First-principles data

| Formula | Space group | Method | Result | experiment |
|---|---|---|---|---|
| K4Cu4OCl10 | C2/c | r²SCAN+U | net magnetization 0.00 μ_B/atom | - |
| CaAuAgGe2 (calcium gold silver germanide) | I-4m2, No. 119 | PET-OMat-S (machine-learned potential) | lowest optical phonon frequency at Γ (imaginary shown as negative) 52.70 cm^-1 | - |
| alpha-V2O5 | Pmmn, No. 59 | HSE06 | computed E_g 3.26 eV | optical gap 2.3 eV (orthorhombic layered (Pmmn), single crystal, 300 K, transmission EELS) |
| Tb2NiAs2 (terbium nickel arsenide) | P63/mmc, No. 194 | r2SCAN | R(450 nm) 37 %; R(550 nm) 41 %; R(633 nm) 43 %; R(650 nm) 42 % | - |